DFT results

According to DFT-LDA, Os₃Ge [P6₃/mmc, #194] has a mean atomic volume of 13.9 Å^3/atom. According to HSE06 hybrid DFT, Ga₅N₄Sb [Imm2, #44] has a mean atomic volume of 13.8 Å^3/atom. At the mBEEF level, Zn₂SiO₄ [I4̄2m, #121] (uniaxial strain ε = +1% along [001]) shows a mean atomic volume of 12.6 Å^3/atom. In the lab, unstrained Zn2SiO4 (R-3) shows a volume of 12.42 Å³/atom (diffraction). At the r2SCAN meta-GGA level, Mg₄Pt₂GaSi [P6̄m2, #187] shows a mean atomic volume of 17.3 Å^3/atom.